Calculated properties

Rb2Au3 [R-3m]; r2SCAN meta-GGA; magnetization M 0.00 μB per atom
SrLaBrF4 [R3m]; r²SCAN+D3; magnetization M 0.00 μB per atom
Co3NiCu [R3m]; GGA-PBE; magnetization M 1.09 μB per atom
CaSnP2Se6 [P1]; r2SCAN meta-GGA; magnetization M 0.00 μB per atom
LiAlV4O6 [C2/m]; PBE+U; magnetization M 0.00 μB per atom
NdMnZnGe2 [I-4m2]; r2SCAN meta-GGA (remark: 4f moments left out; the magnetic order is undecided); magnetization M 0.71 μB per atom
NaPTeO5 [P-1]; r2SCAN meta-GGA; magnetization M 0.00 μB per atom
MoCrSb4 [P2/m], -0.5% (001) biaxial strain; GGA-PBEsol; magnetization M 0.00 μB per atom
GaSeI [P3m1]; r²SCAN+rVV10; magnetization M 0.00 μB per atom
VIr3Ge4 [Pm]; r2SCAN meta-GGA; magnetization M 0.00 μB per atom
Sr3Ga2Al2 [Immm]; r2SCAN meta-GGA; magnetization M 0.00 μB per atom
RbBrF [I4/mmm]; r²SCAN+rVV10; magnetization M 0.00 μB per atom
ZrPH [F-43m]; r2SCAN meta-GGA; magnetization M 0.00 μB per atom
lithium orthoniobate [P63/mmc]; r2SCAN meta-GGA; magnetization M 0.00 μB per atom
Mn(BF4)F [I-4]; r²SCAN+U; magnetization M 0.00 μB per atom
KLiIn [I-42m]; r2SCAN meta-GGA; magnetization M 0.00 μB per atom
EuMgSi [Pnma]; r2SCAN meta-GGA; magnetization M 2.33 μB per atom; vs experiment: saturation moment per atom = 2.3 μB (powder, 3 K, vibrating sample magnetometry)
LiIrPbH6 [F-43m]; r2SCAN meta-GGA; magnetization M 0.00 μB per atom
Cs2PbF6 [Fm-3m]; r²SCANh; magnetization M 0.00 μB per atom
SrCa2SnS4 [Cm]; r2SCAN meta-GGA; magnetization M 0.00 μB per atom
Ca2ScRuO6 [P21/c]; r2SCAN meta-GGA; magnetization M 0.00 μB per atom
AgLuSe2 [P3m1]; r²SCAN+rVV10; magnetization M 0.00 μB per atom
AgB5S8 [P-42m]; r2SCAN meta-GGA; magnetization M 0.00 μB per atom
HgTh2N2Se2 [P-4m2]; HSE06 hybrid DFT; magnetization M 0.00 μB per atom